DFT results

We ran HSE06 on KSi (potassium silicide) (I4₁/acd) and found that its calculated smallest direct gap is 2.01 eV. When F vacancy in RbHfF5 (Cmce) (site 16g at 0.14 0.21 0.29, in the growth that favours it most) is calculated with r²SCAN with HSE06 band edges, the formation energy with the Fermi level at midgap is -1.80 eV. When the Ti₄O₅(101) [I4/m]/Ag₃AsS₄(010) [Pmn2₁] interface is calculated with r²SCAN+rVV10 with HSE06 band edges (remark: this method failed a lab check: a barrier's change between two metals on one substrate), the Schottky barrier to the conduction band is 1.11 eV and the Schottky barrier to the valence band is 0.482 eV. We ran r2SCAN on a neutral Ir vacancy (site 2 of 3) in Ti6WIr5 (Cmmm) (36-atom cell) and found that its D(E) averaged from about 0.4 eV below to about 0.4 eV above E_F is 0.684 states/eV per atom. When NiPd₃S (nickel palladium sulfide) (R3̄c) is calculated with r2SCAN, the bulk modulus B_0 is 168 GPa. In experiments on SiP2 (Pa-3), the volume is 15.36 Å³/atom (diffraction). We ran r²SCAN0 on cubic SiP₂ and found that its average volume per atom is 15 Å3/atom. We ran r2SCAN on CsLiPuO₃ (cesium lithium plutonium oxide) (P2₁/m) and found that its electron effective mass for density of states calculations is 10 m₀, its effective DOS N_c (T = 300 K) is 8.1e+20 cm^-3, its energy separation to the next conduction band of the same spin is 0.00 eV, its E_CBM(opposite spin) − E_CBM is 1.19 eV, its effective hole mass is 2.4 m₀ and its density of states effective mass of holes is 4.4 m₀. When intermetallic Ca₂La₃Sn₃ (P6₃/mcm) is calculated with r2SCAN, the E_hull is 0.0 meV atom⁻¹, the E_coh per atom is 4.06 eV per atom, the crystal density is 5.28 g/cm³ and the heat of formation with spin-orbit effects included is -0.848 eV per atom.